Simulation summary

When Mo<sub>4</sub>AlGeC<sub>2</sub> (P-6m2) is calculated with LDA, the cell volume per atom is 12.9 Å^3/atom. We ran r2SCAN on CrMnCoSi (F-43m) and found that its cell volume per atom is 11.7 Å^3/atom. When HgZnSSe (R3m) is calculated with PET-OMAD-S (machine-learned potential), the cell volume per atom is 23.8 Å^3/atom. We ran r2SCAN on Cr2UO6 (P-31m) and found that its cell volume per atom is 11.1 Å^3/atom. In the lab, it shows a volume of 11.07 Å³/atom (diffraction). We ran r2SCAN on Ta<sub>3</sub>V<sub>2</sub>Al<sub>6</sub> (Cmmm) and found that its cell volume per atom is 15.6 Å^3/atom. When HfTiNbRh (P4mm) is calculated with r2SCAN, the cell volume per atom is 17.2 Å^3/atom. We ran LDA on Nb4Ga3 (P6/mmm) and found that its cell volume per atom is 15.8 Å^3/atom. We ran r²SCAN+U on Na<sub>5</sub>Ce<sub>3</sub>O<sub>8</sub> (R-3m) and found that its cell volume per atom is 14.5 Å^3/atom. We ran rev-vdW-DF2 on fluorite-type SrCl2 (Fm-3m) (-2.4% uniaxial strain along [110]) and found that its cell volume per atom is 28.4 Å^3/atom. Experiment gives unstrained SrCl2 (Fm-3m) a volume of 28.30 Å³/atom (diffraction). We ran r2SCAN on La<sub>6</sub>Mg<sub>2</sub>CoIr (I4/m) and found that its cell volume per atom is 33.4 Å^3/atom. When TbInZrS<sub>5</sub> (P2<sub>1</sub>/c) is calculated with r²SCAN+rVV10, the cell volume per atom is 22.0 Å^3/atom. When TlAg<sub>3</sub>F<sub>7</sub> (Cm) is calculated with r2SCAN, the cell volume per atom is 14.9 Å^3/atom. We ran r²SCAN+U+rVV10 on NaFeCl<sub>4</sub> (P2<sub>1</sub>2<sub>1</sub>2<sub>1</sub>) and found that its cell volume per atom is 25.0 Å^3/atom. In experiments on it, the volume is 26.45 Å³/atom (diffraction). We ran PBEsol on Ag<sub>2</sub>AlGaS<sub>4</sub> (I-4) and found that its cell volume per atom is 20.8 Å^3/atom. When Li2UPuBr8 (P2/m) is calculated with r²SCAN+U, the cell volume per atom is 32.0 Å^3/atom. We ran MACE-MPA-0 (machine-learned potential) on Au<sub>3</sub>N (Pm-3m) and found that its cell volume per atom is 20.2 Å^3/atom.